Simulation summary

compound; space group; case; experiment; theory; remark; result
V2AlC MAX phase; P63/mmc; -2% uniaxial strain along [11-20]; unstrained V2AlC (MAX phase, P63/mmc): Sommerfeld coefficient 9.08 mJ/(mol K²) (low-temperature heat capacity); PBEsol+DMFT; -; coefficient of the T-linear term in the electronic heat capacity 7.276 mJ/(mol K²)
NiBi3 with Cu on 3 of 8 Ni sites; -; -; -; DFT (r2SCAN); it fails the test of stability; "relative formation volume -7.47 %; formation enthalpy 0.0729 eV/atom; energy relative to competing phases 0.073 eV/atom"
non-crystalline (ZrO2)0.691(Sc2O3)0.212(SrO)0.097; -; -; -; r²SCAN+rVV10; a learned potential made the glass; "vibrational entropy (300 K) 2.29 k_B per atom; zero-point energy (ZPE) 66.9 meV/atom"
Pu2Sc2CBi2; I4/mmm; -; -; DFT (r2SCAN); -; "energy above the hull (EAH) 0.0 meV/atom; cohesive energy E_c 4.64 eV per atom; electronic DOS g(E_F) 1.29 per eV per atom; bare electronic specific heat coefficient γ 21.21 mJ/(mol K²); ρ 9.73 g cm⁻³; SOC-corrected formation energy -0.780 eV per atom"
Ir-Rh-Pt compound Ir2RhPt; Pmm2; -; -; PBEsol+DMFT; -; coefficient of the T-linear term in the electronic heat capacity 10.860 mJ/(mol K²)
Ti-Cr-Rh compound Ti4CrRh3; P4/mmm; -; -; DFT (r2SCAN); -; "energy above the hull (EAH) 32 meV/atom; cohesive energy E_c 5.44 eV per atom; electronic DOS g(E_F) 0.79 per eV per atom; bare electronic specific heat coefficient γ 14.88 mJ/(mol K²); ρ 7.90 g cm⁻³"
Al3AsSb2; P3m1; -; -; PET-OMAD-S (machine-learned potential); -; S(298.15 K) 190.74 J/(mol K)
L10 TiAl; -; uniaxial strain ∥ [001]: -1%; -; PBEsol+DMFT; -; coefficient of the T-linear term in the electronic heat capacity 5.762 mJ/(mol K²)
TaNbAsN; Pc; -; -; PBEsol+DMFT; -; coefficient of the T-linear term in the electronic heat capacity 1.684 mJ/(mol K²)
elpasolite Rb2NaAlF6; -; -; -; DFT (r2SCAN); -; "phonon entropy at 50 K 23 J/(mol K); phonon entropy at 100 K 79 J/(mol K); phonon entropy at 200 K 183 J/(mol K); phonon entropy at 298 K 263 J/(mol K); phonon entropy at 600 K 422 J/(mol K); phonon entropy at 1000 K 546 J/(mol K)"
gallium ruthenium fluoride (GaRuF6); R-3; -; -; DFT (r2SCAN); -; "phonon entropy at 50 K 9.6 J/(mol K); phonon entropy at 100 K 40.0 J/(mol K); phonon entropy at 200 K 111.2 J/(mol K); phonon entropy at 298 K 170.4 J/(mol K); phonon entropy at 600 K 295.2 J/(mol K); phonon entropy at 1000 K 393.6 J/(mol K)"
zirconium nickel germanide (ZrNiGe); P21/m; -; -; DFT (r2SCAN); -; "energy above the hull (EAH) 42 meV/atom; cohesive energy E_c 5.55 eV per atom; electronic DOS g(E_F) 0.29 per eV per atom; bare electronic specific heat coefficient γ 2.04 mJ/(mol K²); ρ 7.94 g cm⁻³"
rock salt InP; Fm-3m; -; "InP (F-43m): Grüneisen parameter 0.6 (high-temperature value, thermal expansion), heat capacity 45.5 J/(mol K) (300 K), standard entropy 62.1 J/(mol K) (298.15 K, adiabatic calorimetry); InP (zincblende, F-43m): linear thermal expansion coefficient 4.5 10⁻⁶/K (298 K)"; PET-OMAD-S (machine-learned potential); -; "average linear thermal expansion coefficient at 300 K 16.46 ×10⁻⁶ K⁻¹; Grüneisen coefficient at a temperature of 300 K 2.036; C_p at 300 K 49.16 J/(mol K); S(298.15 K) 74.30 J/(mol K)"
non-crystalline Si31As19Te13Se37 (at.%); -; -; -; r²SCAN+rVV10; a learned potential made the glass; "vibrational entropy (300 K) 4.25 k_B per atom; zero-point energy (ZPE) 37.3 meV/atom"
Sc-Pt-Cu-Zn compound ScPtCuZn; F-43m; -; -; DFT (r2SCAN); -; "energy above the hull (EAH) 101 meV/atom; cohesive energy E_c 4.43 eV per atom; electronic DOS g(E_F) 0.46 per eV per atom; bare electronic specific heat coefficient γ 4.36 mJ/(mol K²); ρ 10.03 g cm⁻³; SOC-corrected formation energy -0.646 eV per atom"
Pt-Ni-Co compound Pt5Ni4Co; P4/mmm; -; -; PBEsol+DMFT; -; coefficient of the T-linear term in the electronic heat capacity 82.68 mJ/(mol K²)